DFT results

formula; symmetry; theory; result; observed
InGaAsP; R3m, rhombohedral; HSE06; "calculated least direct gap 0.66 eV; calculated band gap with spin-orbit coupling 0.54 eV"; -
SrY₂PtO₅; P4/mbm, tetragonal; HSE06; "calculated least direct gap 4.28 eV; calculated band gap with spin-orbit coupling 4.01 eV; calculated least direct gap with spin-orbit coupling 4.10 eV"; -
MoO2; Pnma; HSE06; "calculated least direct gap 1.64 eV; calculated band gap with spin-orbit coupling 1.64 eV"; -
Cu₃SnBr₂F₆; C2/m, monoclinic; HSE06; calculated least direct gap 0.66 eV; -
Ca₂PtN₂; Immm, orthorhombic; HSE06; calculated least direct gap 1.54 eV; -
Sr₂NiN₂; I4/mmm, tetragonal; HSE06; calculated least direct gap 2.79 eV; -
C₅H₅AuClNO; P-1, triclinic; HSE06; "calculated least direct gap 2.92 eV; calculated band gap with spin-orbit coupling 2.82 eV; calculated least direct gap with spin-orbit coupling 2.83 eV"; -
KAg2SbS4; I-42m; HSE06; "calculated least direct gap 2.27 eV; calculated band gap with spin-orbit coupling 1.41 eV"; -
beryllium orthosilicate; P-42m, tetragonal; HSE06; calculated least direct gap 8.21 eV; Be2SiO4 (R-3): band gap 8.5 eV (single crystal, 300 K, estimate from VUV reflection and luminescence excitation spectra)
CaTcO₄; I4₁/a, tetragonal; HSE06; calculated least direct gap 2.02 eV; -
Ga₂TaSbO₈; Imm2, orthorhombic; HSE06; "calculated least direct gap 4.17 eV; calculated band gap with spin-orbit coupling 4.18 eV"; -
LaBiMgSiO₆; P2₁, monoclinic; HSE06; "calculated least direct gap 5.07 eV; density 7.40 g/cm³; energy above competing phases 108 meV/atom"; -